Calculated properties

Crystal & Space group & System & Method & Result & measured \\
\hline
YCo2As2 & I4/mmm & - & SevenNet-l3i5 (machine-learned potential) & volume 16 Å³ per atom & - \\
NdCo2Ge2 & I4/mmm & (001) surface & r2SCAN meta-GGA & adsorption energy of H by r2SCAN -0.28 eV; adsorption energy of S by r2SCAN -3.00 eV; adsorption energy of H less that of S by r2SCAN 2.72 eV & - \\
V4MoSb4 & I4/m & (100) surface, outermost layer Sb, subsurface V & r2SCAN meta-GGA & tensile surface stress averaged over directions 0.5 N/m & - \\
HfTaSn & I4/mmm & (101) surface, outermost layer Hf, subsurface Ta and, on the other side, outermost layer Sn, subsurface Ta & r2SCAN meta-GGA & mean surface energy 2.24 J/m²; mean tensile surface stress averaged over directions 1.8 N/m & - \\
ordered Hf0.75Ti0.25O2 & P-1 & - & r2SCAN meta-GGA & band edge's slope at 300 K (conduction edge at a fixed lattice) -0.23 meV/K; band edge's zero point shift (conduction edge at a fixed lattice) -436 meV; band edge's shift at 300 K (conduction edge at a fixed lattice) -475 meV & - \\
La2YMg6 & P6/mmm & - & r2SCAN meta-GGA & states at the Fermi level per eV per atom of its element (La 5d) 1.38; states at the Fermi level per eV per atom of its element (La 4f) 0.14; states at the Fermi level per eV per atom of its element (Y 4d) 1.51 & - \\
NbSe2 & Cm & - & r2SCAN+D3(BJ)-ATM & volume 22 Å³ per atom & NbSe2 (P-6m2): volume 22.24 Å³/atom (diffraction) \\
Sc3InS6 & R3 & - & r2SCAN with spin–orbit coupling & undoped conductivity over relaxation time (a, 900 K) 0.00020 ×10¹⁸ per Ω m s; undoped conductivity over relaxation time (c, 900 K) 0.00015 ×10¹⁸ per Ω m s & - \\